crystal	symmetry	case	theory	remark	result	measured
CuAu-ordered InGaP$_2$	#115	(001)-plane biaxial strain: +1%	DFT-PBEsol	-	mean electron effective mass 0.08 electron masses	InGaP2 (alloy, F-43m): electron mass = 0.092 m_e (film, optically detected cyclotron resonance)
Cu2ZnSiTe4	I-4	-	the Wannier-Mott model (on r2SCAN's masses and permittivity)	-	radius of the exciton by the Wannier-Mott model 69.7 Å; binding energy of the exciton by the Wannier-Mott model 0.010 eV	-
Zr$_2$IBr$_3$	#8	-	r2SCAN+rVV10	-	density 5.48 g/cm³; energy above competing phases 16 meV/atom; cohesive energy 4.36 eV/atom	-
Sr$_2$MnGaO$_5$	#46	-	DFT-PBE	-	largest atomic moment 2.98 μB; magnetisation 0.00 T; lead of parallel spins over the best other order -90 meV per magnetic atom	ordered moment = 3.16 μB (for Mn, neutron powder diffraction)
NaCl-type LuS	-	-	DFT-r2SCAN	-	electron-phonon coupling constant λ 0.897; electrons' mean free path at 300 K 3.554 nm	-
GeOCl2	Cmc21	-	DFT-r2SCAN	-	formation energy -1.3 eV per atom	-
baddeleyite-type TiO2	P21/c	-	DFT-PBEsol	without LO-TO splitting	highest zone-center phonon frequency 778 cm⁻¹	TiO2 (rutile, P42/mnm): highest zone-centre phonon = 826 cm⁻¹ (Raman-active B2g mode)
VFe2Al	Fm-3m	-	DFT-PBEsol	-	volume 11 Å³ per atom	-
La$_2$LuAlO$_6$	#12	-	DFT-PBE	-	hole mass (harmonic mean over directions) 1.371 m_e	-
RhNiTi$_2$	#123	fixed RhNiAl$_2$ cell	DFT-PBEsol	-	mean distance to the nearest neighbour 2.510 Å; mean distance from the Ti site to its 14 nearest neighbours 2.699 Å	-
ω-Zr	P6/mmm	-	DFT-r2SCAN	-	lowest optical phonon at the zone centre (negative if imaginary) 87.89 cm⁻¹	-
CrAu$_4$	#87	(110) surface plane, 9.2-Å-thick slab	RPBE	-	computed band gap 0.0 eV	-
4-nm TiN containing Sc-doped Σ5(210) grain boundaries	-	-	DFT-PBE	-	solution energy of copper 0.832 eV; migration barrier of copper 0.978 eV; boundary energy 1.63 J/m²	-
Mn3Nb6O11	P-3m1	-	r2SCAN+U	the magnetic order is undecided	largest atomic moment 4.21 μB; magnetisation 0.00 T; lead of parallel spins over the best other order -29 meV per magnetic atom	-
CuMnVO$_5$	#15	-	DFT-r2SCAN	-	density 4.53 g/cm³; cohesive energy 5.16 eV/atom; states at Fermi level 0.229 per eV per atom	-
Fe7NiN2	P4mm	-	DFT-r2SCAN	-	formation energy -0.1 eV per atom	-
SrYAgS$_3$	#12	-	DFT-HSE06	-	computed least direct gap 1.83 eV	-
TiGe$_2$	#63	compare: mixture	PBEsol against the same mixture	-	energy in PBEsol above the mixture of its competing phases -44 meV per atom	-
ScAuO$_2$	#194	-	DFT-PBEsol	-	computed band gap 1.8 eV	-
hcp Ba	-	-	DFT-r2SCAN	-	density of states within about 0.4 eV of the Fermi level 1.734 states/eV per atom; Drude plasma energy (mean over directions) 2.153 eV; Drude plasma energy (in the basal plane) 2.165 eV; Drude plasma energy (along c) 2.128 eV; resistivity times mean free path, ρλ (mean over directions) 31.38 10⁻¹⁶ Ω m²; resistivity times mean free path, ρλ (in the basal plane) 32.14 10⁻¹⁶ Ω m²	-
CsScSnSe4	Pmma	-	r2SCAN+rVV10	-	formation energy -1.3 eV per atom	-
Hf$_2$TiNbN$_4$	#160	(0001)-plane biaxial strain: +2%	DFT-r2SCAN	-	volume 11 Å³ per atom	-
MgMnVF$_6$	#102	-	r2SCAN+U	-	largest atomic moment 4.25 μB; magnetisation 0.21 T; lead of parallel spins over the best other order -9.8 meV per magnetic atom	-
Mn3FeO4	I222	-	r2SCAN+U	-	density 4.56 g/cm³; energy above competing phases 33 meV/atom	-
AlB$_5$As$_6$	#38	under 1 GPa pressure	PBE+D3(BJ)	-	lattice constant a 6.821 Å; lattice constant b 3.448 Å; lattice constant c 18.33 Å; density 4.088 g/cm³; mean distance to the nearest neighbour 1.978 Å; shortest distance from As to its first shell of neighbours 1.883 Å	-
LiCu2AuF8	P-1	-	DFT-r2SCAN	-	volume 12 Å³ per atom	-
Sc$_2$TiIr$_5$B$_2$	#127	-	DFT-r2SCAN	-	net magnetic moment 0.0 μB per atom	-
TiN	P63/mmc	-	DFT-PBEsol	-	formation energy -1.9 eV per atom	TiN (face-centred cubic, Fm-3m): formation enthalpy = -80.5 kcal/mol
LaGeSi	#109	-	DFT-r2SCAN	-	net magnetic moment 0.0 μB per atom	-
Li2TmTl5	P4/mmm	-	PBEsol, quasi-harmonic to first order	-	mean linear thermal expansion at 300 K by PBEsol 29.1 10⁻⁶/K; mean Grüneisen parameter at 300 K by PBEsol 2.00	-
ScAlN2	R-3m	+0.8% biaxial strain in the (0001) plane	DFT-PBEsol	-	lowest optical phonon at the zone centre (negative if imaginary) 213.4 cm⁻¹; mean lattice thermal conductivity at 300 K 22.99 W/(m K); lattice thermal conductivity across the c axis at 300 K 22.73 W/(m K); lattice thermal conductivity along the c axis at 300 K 23.51 W/(m K); mean lattice thermal conductivity at 300 K with a single isotope of each element 22.99 W/(m K)	-
CsSrYBr$_6$	#7	-	r2SCAN+rVV10	-	formation energy -2.2 eV per atom	-